DFT results

Within r2SCAN, Sc2N (R-3m, No. 166) is found to have a lattice constant a of 3.222 angstrom and a length of lattice vector c of 32.20 angstrom.

Co6NiCu3 (P3m1, No. 156) was studied in PBEsol, where its lattice constant a equals 2.463 angstrom and its length of lattice vector c equals 20.31 angstrom.

H4B2O4 (P21/c) was studied in HSE06, where its lattice constant a equals 8.819 angstrom, its b equals 7.652 angstrom, its length of lattice vector c equals 8.107 angstrom and its interaxial angle β equals 126.41 degrees.

PbVO3Cl (Pnma) was studied in r²SCAN+D3, where its lattice constant a equals 10.058 angstrom, its b equals 5.251 angstrom and its length of lattice vector c equals 7.136 angstrom. As measured, PbVO3Cl (Pnma) has a = 10.03, b = 5.273, c = 7.173 Å (295 K, powder X-ray diffraction, on the paper's own axes).

Within r²SCAN0, XA-type Fe2CoSi is found to have a lattice constant a of 5.739 angstrom. In experiments on it, a = 5.64 Å (polycrystal, 295 K, powder X-ray diffraction).

Within PBEsol, GdCoIn5 (P4/mmm, No. 123) is found to have a lattice constant a of 4.517 angstrom, a length of lattice vector c of 7.408 angstrom, a theoretical density of 8.682 g/cm^3 and a ⟨dNN⟩ of 2.821 angstrom. In experiments on GdCoIn5 (P4/mmm), a = 4.568 Å (single crystal, X-ray diffraction).

stannite Cu2ZnGeSe4 (I-42m, No. 121) (-2% equibiaxial strain in (001)) was studied in r2SCAN, where its lattice constant a equals 5.467 angstrom, its length of lattice vector c equals 11.46 angstrom, its theoretical density equals 5.634 g/cm^3, its ⟨dNN⟩ equals 2.395 angstrom, its smallest first-neighbour distance of zinc equals 2.455 angstrom and its longest Zn bond length in the first coordination shell equals 2.455 angstrom. When unstrained Cu2ZnGeSe4 (I-42m) is measured, a = 5.61 Å (reported as stannite, Cu/Zn disorder likely, X-ray diffraction). When unstrained Cu2ZnGeSe4 (stannite, I-42m) is measured, the density is 5.48 g/cm³ (pycnometry).

Sc2Ti3N4 (P-3m1, No. 164) (-1% equibiaxial strain in (0001)) was studied in r2SCAN, where its lattice constant a equals 3.040 angstrom, its length of lattice vector c equals 12.49 angstrom, its theoretical density equals 4.809 g/cm^3, its ⟨dNN⟩ equals 2.130 angstrom, its smallest first-neighbour distance of titanium equals 2.095 angstrom and its longest Ti bond length in the first coordination shell equals 2.120 angstrom.

Ta4Pt5Pd (P4/mmm) was studied in r2SCAN, where its lattice constant a equals 2.809 angstrom, its length of lattice vector c equals 20.23 angstrom, its theoretical density equals 18.78 g/cm^3, its ⟨dNN⟩ equals 2.793 angstrom, its smallest first-neighbour distance of palladium equals 2.809 angstrom and its longest Pd bond length in the first coordination shell equals 2.854 angstrom.

Within r²SCAN+D3(BJ), TeSe2 (R-3m, No. 166) is found to have a lattice constant a of 3.938 angstrom, a length of lattice vector c of 36.89 angstrom, a theoretical density of 5.744 g/cm^3 and a ⟨dNN⟩ of 2.817 angstrom.

Ti2W2N3 (I4/mmm, No. 139) was studied in r2SCAN, where its lattice constant a equals 4.249 angstrom, its length of lattice vector c equals 8.318 angstrom, its theoretical density equals 11.18 g/cm^3 and its ⟨dNN⟩ equals 2.099 angstrom.

Within HSE06, Bi2O2S (Pnnm, No. 58) (+0.5% uniaxial deformation along [001]) is found to have a lattice constant a of 3.909 angstrom, a b of 11.91 angstrom, a length of lattice vector c of 3.854 angstrom, a theoretical density of 8.921 g/cm^3, a ⟨dNN⟩ of 2.349 angstrom and a smallest first-neighbour distance of sulfur of 2.984 angstrom. As measured, Bi2O2S (Pnnm) has a = 3.874 Å (X-ray diffraction, on the paper's own axes).